CAM-B3LYP predicts that HfSnS4 (P-3m1) has a calculated lowest direct band-gap energy E_dir of 5.419 eV.
r²SCAN+SOC gives p-type transport in TiSe5 (Cmcm) (remark: The undoped crystal's own electrons and holes change the coefficient by 10 μV/K or more up to 10¹⁹ per cm³ at 300 K, up to 10¹⁹ at 600 K and up to 10²⁰ at 900 K, and the second set's often at heavier doping and lower temperature too. Those values, of which some even have their sign reversed, hang on the gap, and on giving electrons and holes the same relaxation time. r2SCAN usually makes a gap too narrow) a maximum S²σ/τ at 600 K for abs(S) ≥ 100 μV/K of 13 ×10¹⁰ W/(m K² s).
r2SCAN predicts that LiCu2BP2O8(OH)2 (P212121) has an atomic volume of 10.2 Å³ per atom. When it is measured, the volume is 10.24 Å³/atom (296 K, diffraction).
HSE06 predicts that MgScCu2 (110) (Fm-3m) (thickness t = 6.7 Å) has a work function Φ of 3.56 eV.
r²SCAN+rVV10 predicts that HSO3F (P2_12_12_1) has a ΔEf of -1.43 eV/atom.
HSE06 predicts that C5H6S4 (C2/c) has a calculated lowest direct bandgap of 3.01 eV and a calculated electronic band gap Eg with SOC included of 2.97 eV.
r2SCAN gives CrTiVTe4 (Cm) a volume scaling exponent of the magnetic moment of 0.23 and a bulk modulus under hydrostatic loading of 51.3 GPa.
HSE06 gives Rb2NaMnF6 (I4/mmm) an atomic volume of 15.5 Å³ per atom. In the lab, it shows a volume of 15.15 Å³/atom (diffraction).
HSE06 gives TaW3 (P4/mmm) an atomic volume of 16.2 Å³ per atom.
PBEsol gives LiLa2FeO6 (R-3) (remark: not the ground state) a CBM effective mass of 1.12 m₀.
r2SCAN predicts that SrSc4Ni5 (P4/mmm) has a perceptual lightness L* of 70, a color coordinate a* of 5, a b* of 2 and a CIELAB chroma C* of 6.
dielectric-dependent hybrid r²SCAN gives ZnSnSb2 (I-42d) a calculated band-gap energy with spin-orbit effects included of 0.35 eV. When it is measured, the band gap is 0.4 eV.
HSE06 predicts that Ca2IrO4 (I41/acd) has a magnitude of the largest Ir magnetic moment within atomic spheres of 0.50 μB and a magnitude of the largest O magnetic moment within atomic spheres of 0.10 μB.
r2SCAN predicts that Y2CoP (P21/m) has an average Bader volume per Y atom of 16.5 Å³, an average Bader volume per Co atom of 23.4 Å³ and an average Bader volume per P atom of 25.9 Å³.
LDA predicts that KIn2ClBr2 (I4/mmm) has an average ε∞ of 5.171 and a n_avg (long-wavelength limit, mean over directions) of 2.274.
r²SCAN+D4 predicts that Hf2C (10-14) (R-3m) has a surface energy γ of 2.07 J m-2.
r²SCAN+rVV10 with HSE06 band edges gives the point defect Va_Zn in ordered Mg0.5Zn0.5Se (Pmn2_1) a zero-phonon line (ZPL) for electron capture at q = -1 of 1.41 eV, an E_rel (e⁻ capture at q = -1) of 0.51 eV, an average phonon energy ⟨ħω⟩ for electron trapping at a defect of charge -1 of 22 meV, a lower limit of the Huang-Rhys parameter for electron capture at q = -1 of 23.1, a classical CC-diagram barrier to nonradiative electron trapping by a defect of charge -1 of 0.39 eV and an emission peak energy for radiative electron capture in charge state -1 of 0.90 eV.
r2SCAN predicts that Ba2Sr3Al5Sn (P-6m2) has an elastic stiffness constant C11 of 63.1 GPa, an elastic stiffness constant C12 of 13.8 GPa, an elastic stiffness constant C13 of 24.1 GPa, an elastic stiffness constant C33 of 65.8 GPa and an elastic stiffness constant C44 of 18.6 GPa.
r2SCAN gives Y3P2Te (P-3m1) a number of 4d electrons per yttrium atom in filled states of 2.0, a number of 3p electrons per phosphorus atom in filled states of 4.0, a phosphorus 3p band centre (filled states only, Fermi level at zero) of -3.19 eV, a number of 5s electrons per tellurium atom in filled states of 1.6, a tellurium 5s band centre (filled states only, Fermi level at zero) of -12.32 eV and a number of 5p electrons per tellurium atom in filled states of 4.6.
r2SCAN predicts that ordered Cd0.25Zn0.75Se0.75Te0.25 (Pmm2) has a reciprocal of the direction-averaged inverse hole effective mass of 0.270 m₀.
r2SCAN gives Yb2MnS4 (Fd-3m) an average Bader volume per Yb atom of 14.3 Å³, an average Bader volume per Mn atom of 14.5 Å³ and an average Bader volume per S atom of 30.1 Å³.
r2SCAN predicts that the point defect N_B in W2B (I4/mcm) (1 out of 8) has a density of states within about 0.4 eV of the Fermi energy of 0.501 states/eV per atom.
HSE06 gives TiTe3 (P4/mmm) a density of states within about 0.2 eV of the Fermi energy of 0.291 states/eV per atom, a spin polarisation of the electronic states near the Fermi level of 26.05 %, an elastic tensor component C11 of 80.27 GPa, an elastic tensor component C12 of 79.95 GPa, an elastic tensor component C13 of 11.61 GPa and an elastic tensor component C33 of 114.8 GPa.
PET-OMat-S (machine-learned potential) predicts that AgCuCdSiSe4 (I-4) has a GH of 19.85 GPa, a Young's modulus E in the Hill approximation of 53.06 GPa, an elastic tensor component C11 of 71.97 GPa, an elastic tensor component C12 of 48.22 GPa, an elastic tensor component C13 of 44.84 GPa and an elastic tensor component C33 of 68.52 GPa.
r²SCAN+rVV10 gives Rb2NbI6 (C2/m) an n-type DOS effective mass of 5.4 m₀, an electron effective density of states (Nc) at 300 K of 3.1e+20 cm⁻³, a spacing of the two lowest conduction bands in the spin channel of the CBM of 0.00 eV, a hole mass of 4.1 m₀, a hole density-of-states effective mass of 5.3 m₀ and an effective density of states for holes at T = 300 K of 3.1e+20 cm⁻³.
r²SCAN shifted to the HSE06 gap gives 2H-LiNbSe2 (P6_3/mmc) a long-wavelength index of refraction of 3.50, a high-frequency dielectric constant of 12.2, a real refractive index (589 nm) of 4.87, an optical anisotropy Δn in the long-wavelength limit of 0.771, a birefringence at a wavelength of 589 nm of 1.944 and an E_onset (direct absorption, α = 1/μm) of 1.66 eV.
r2SCAN gives YMn9Fe3 (C2/m) a local magnetic moment on Y of -0.06 μB.
r²SCAN+rVV10 predicts that 64.6HfO2–11.6Al2O3–10.4Nb2O5–13.4ZrO2 glass (mol%) (remark: a learned potential made the glass) has a Cahill–Pohl κ_min at 300 K of 0.98 W m-1 K-1, a Cahill minimum lattice thermal conductivity κ_min at high temperature of 1.1 W m-1 K-1, a longitudinal sound velocity of 5.14 km/s and a shear sound velocity of 2.66 km/s.
r2SCAN gives ReGa3 (P4_2/mnm) a Fermi-level density of states g(EF) in the presence of SOC of 0.48 per eV per atom.
r²SCAN+U predicts that PrCrTeO6 (P-31c) (at 300 K) has a heat-carrier mean free path (median) of 23 nm, a median speed of heat-carrying phonons of 2.8 km/s and a median relaxation time τ of the heat carriers of 8.9 ps.
r²SCAN+U predicts that TlCoScF6 (C2/m) has an electron effective mass me* along the c direction of 0.68 m₀, an electron effective mass along the b axis of 3.2 m₀ and an electron effective mass m* parallel to the reciprocal axis a* of 11 m₀.
r2SCAN gives ZnTiAs2O6 (Cm) a largest component of the Pockels tensor of 7.62 pm/V, a maximum n³r of 55.3 pm/V and a largest electro-optic n³r normalised to the permittivity along the field of 7.24 pm/V.